First-principles data

Crystal & Symmetry & measured & Theory & Result \\
\hline
La₃Ni₂Ir₇ & R3̄m, rhombohedral & - & r2SCAN meta-GGA & shear modulus 63.2 GPa; E 171 GPa; ν 0.35; ρ 14.7 g/cm³; bulk modulus 196 GPa; universal elastic anisotropy index 0.46 \\
orthorhombic Cr₂Mo₃O₁₂ & Pbcn, orthorhombic & Cr2Mo3O12 (monoclinic P2_1/a (alpha), P21/c): bulk modulus = 28.7 GPa (high-pressure synchrotron powder XRD) & r²SCAN+U & shear modulus 34.1 GPa; E 80.6 GPa; ν 0.18; ρ 3.55 g/cm³; bulk modulus 39.4 GPa; universal elastic anisotropy index 0.81 \\
La5P4S & I4/mmm & - & r²SCAN+rVV10 & shear modulus 48.1 GPa; E 120 GPa; ν 0.25; ρ 5.20 g/cm³; bulk modulus 80.2 GPa; universal elastic anisotropy index 0.83 \\
SbAs₃Te₆ & P2₁/m, monoclinic & - & r²SCAN+rVV10 & shear modulus 17 GPa; E 41 GPa \\